Crystal; Symmetry; Case; Method; Remark; Result; experiment
Co3NiCu2; P-6m2; (11-20) surface, 3.7 Å film; PBEsol+DMFT; -; coefficient of the T-linear term in the electronic heat capacity 207.06 mJ/(mol K²); -
CuGaSe2; P42/m; -; DFT-PBEsol; -; "lowest q = 0 optical phonon frequency ν_opt (minus sign if imaginary) 41.50 cm⁻¹; directionally averaged linear coefficient of thermal expansion (CTE) at 300 K -12.99 ppm/K; α_⊥c(300 K) -13.39 ppm/K; linear expansion coefficient α_∥c at 300 K -12.18 ppm/K; mean Gruneisen parameter ⟨γ⟩ (300 K) -0.252; C_p(300 K) 94.84 J/(mol K)"; "CuGaSe2 (I-42d): linear thermal expansion coefficient = 13.1 10⁻⁶/K (in the basal plane, 295 K), linear thermal expansion coefficient = 5.2 10⁻⁶/K (along c, 295 K); CuGaSe2 (chalcopyrite, I-42d): linear thermal expansion coefficient = 13 10⁻⁶/K (along a)"
Mg4HgS5; R3m, rhombohedral; -; DFT-r2SCAN; -; "vibrational entropy at 50 K 40 J/(mol K); vibrational entropy at 100 K 98 J/(mol K); vibrational entropy at 200 K 208 J/(mol K); vibrational entropy at 298 K 292 J/(mol K); vibrational entropy at 600 K 455 J/(mol K); vibrational entropy at 1000 K 580 J/(mol K)"; -
Ag2AuVS4; I-42m; -; DFT-r2SCAN; -; "formation energy relative to the convex hull 87 meV per atom; cohesive energy E_c 3.61 eV per atom; total density of states (TDOS) at E_F 0.08 per eV per atom; bare Sommerfeld coefficient 1.44 mJ/(mol K²); density ρ 5.61 g/cm³; formation energy with SOC -0.401 eV per atom"; -
amorphous Sn0.49Ga0.4In0.11O1.745; -; -; r2SCAN+rVV10; a learned potential made the glass; "vibrational entropy (300 K) 2.35 k_B per atom; phonon zero-point energy 69.1 meV per atom"; -
ScCu4In; F-43m, cubic; -; PET-OMAD-S (machine-learned potential); -; "lowest q = 0 optical phonon frequency ν_opt (minus sign if imaginary) 93.50 cm⁻¹; directionally averaged linear coefficient of thermal expansion (CTE) at 300 K 14.92 ppm/K; mean Gruneisen parameter ⟨γ⟩ (300 K) 1.886; C_p(300 K) 145.80 J/(mol K); S(298.15 K) 208.56 J/(mol K)"; -
YScCSe; P-3m1, trigonal; -; DFT-r2SCAN; -; "formation energy relative to the convex hull 41 meV per atom; cohesive energy E_c 5.93 eV per atom; total density of states (TDOS) at E_F 0.02 per eV per atom; bare Sommerfeld coefficient 0.20 mJ/(mol K²); density ρ 5.09 g/cm³"; -
SrAu5; F-43m, cubic; -; DFT-r2SCAN; -; "formation energy relative to the convex hull 29 meV per atom; cohesive energy E_c 3.61 eV per atom; total density of states (TDOS) at E_F 0.25 per eV per atom; bare Sommerfeld coefficient 3.54 mJ/(mol K²); density ρ 14.48 g/cm³; formation energy with SOC -0.447 eV per atom"; -
Rh2GaAl; P4/mmm, tetragonal; -; DFT-r2SCAN; -; "formation energy relative to the convex hull 0.0 meV per atom; cohesive energy E_c 5.28 eV per atom; total density of states (TDOS) at E_F 0.27 per eV per atom; bare Sommerfeld coefficient 2.56 mJ/(mol K²); density ρ 9.41 g/cm³"; -
NH4B3O5; C2/c; -; DFT-r2SCAN; -; "constant-volume heat capacity (Cv, 50 K) 12 J/(mol K); constant-volume heat capacity (Cv, 100 K) 42 J/(mol K); constant-volume heat capacity (Cv, 200 K) 95 J/(mol K); constant-volume heat capacity (Cv, 298 K) 138 J/(mol K); constant-volume heat capacity (Cv, 600 K) 217 J/(mol K); constant-volume heat capacity (Cv, 1000 K) 264 J/(mol K)"; -
BaSrNF; R3m; -; DFT-r2SCAN; -; "vibrational entropy at 50 K 14.8 J/(mol K); vibrational entropy at 100 K 47.2 J/(mol K); vibrational entropy at 200 K 99.2 J/(mol K); vibrational entropy at 298 K 134.8 J/(mol K); vibrational entropy at 600 K 201.6 J/(mol K); vibrational entropy at 1000 K 252.0 J/(mol K)"; -
YRhIn4; Cmcm, orthorhombic; -; DFT-r2SCAN; -; "formation energy relative to the convex hull 41 meV per atom; cohesive energy E_c 3.73 eV per atom; total density of states (TDOS) at E_F 0.35 per eV per atom; bare Sommerfeld coefficient 4.92 mJ/(mol K²); density ρ 7.97 g/cm³"; -